Computed values

Task: estimate the TASK result for an I atom occupying a Te lattice site in FrRb₃Te₂ [#115] (on 1 of 8 sublattice sites).
Answer: maximum spin magnetic moment on a single atom 0.016 μ_B

Task: estimate the r2SCAN meta-GGA result for a (022̄1)-oriented surface of NbMo₄ [#166].
Answer: surface formation energy 3.19 J/m^2

Q: What does r2SCAN+rVV10 give for FrReBr₆ [#15]?
A: The unsigned on-site spin magnetic moment (Re, w/ SOC) is 1.36 μ_B and the total spin magnetization with SOC is 1.95 μB per formula unit.

Q: What does HSE03 give for Ag5Pd3 [P2/m]?
A: The volume is 16.6 Å³ per atom.

Task: estimate the r2SCAN meta-GGA result for Ca2GaAlO5 [Ima2] (at 300 K).
Answer: lattice component of thermal conductivity (κl) 5.5 W/m-K, κ_lat without phonon-isotope scattering 5.5 W/m-K, lattice thermal conductivity at a grain size of 100 nm 3.9 W/m-K, lattice thermal diffusivity 2.0 mm²/s, isochoric volumetric heat capacity 2.72 MJ/(m³ K) and anharmonic phonon linewidth as a percentage of phonon frequency (weighted by heat capacity) 3.0

Task: estimate the r2SCAN meta-GGA result for Ca₃LaMg₈ [#160].
Answer: ε2^inter(3 eV) 7.7 and ε2^inter(5 eV) 3.3

Q: What does r2SCAN meta-GGA give for SrIn2SnO6 [R-3] (remark: doubtful)?
A: The hole effective mass mh* harmonically averaged over directions is 2.319 mₑ.

Task: estimate the r2SCAN meta-GGA result for glassy 44.9Al₂O₃-37.7HfO₂-17.4BaO (mol%) (remark: a learned potential made the glass).
Answer: low-frequency dielectric constant 11.509

Task: estimate the r2SCAN meta-GGA result for SrSb₂O₆ (strontium metaantimonate) [#193].
Answer: incompressibility 102 GPa

Task: estimate the MS1 result for K₂Al₂Po₃Te [#42].
Answer: CBM effective mass 0.34 mₑ

Q: What does r2SCAN+rVV10 with HSE06 band edges give for a missing Te atom in AgCdAlTe₃ [#8] (Wyckoff site 2a, (x, y, z) = (0.5, 0, 0.26), atomic chemical potentials minimizing the defect formation energy)?
A: The defect formation energy E^f for a mid-gap Fermi level is 1.97 eV.

Task: estimate the r2SCAN meta-GGA result for RhPt₃ [#123].
Answer: absorption cross section per unit volume of a small sphere in water from 400 to 700 nm 9.8 μm²/μm³ and absorption cross section per unit volume of a small sphere in water from 700 to 1350 nm 1.9 μm²/μm³

Q: What does DFT-LDA give for Ti₂Ni [#139] (+1.2% (001) biaxial strain)?
A: The volume is 13.8 Å³ per atom.
When unstrained Ti2Ni (Fd-3m) is measured, the volume is 14.94 Å³/atom (diffraction).

Q: What does r2SCAN+rVV10 give for C₂₄H₃₂FeN₂O₁₀ [#2]?
A: The energy above hull (E_hull) is 132 meV per atom, the atomization energy per atom is 4.80 eV per atom and the theoretical density is 1.54 g/cc.

Task: estimate the r2SCAN meta-GGA result for Ca2LaNi2 [C2/c].
Answer: CIELAB lightness L* 77, CIE 1976 a* coordinate 1, b* (CIELAB color) 1 and metric chroma C*ab 2

Q: What does PBE0 give for a F atom occupying an O lattice site adjacent to a missing Si atom in sinoite (disilicon dinitride oxide) (remark: F_O–v_Si(-3) may not be converged)?
A: The ε(2-/3-) − Ev is 4.08 eV.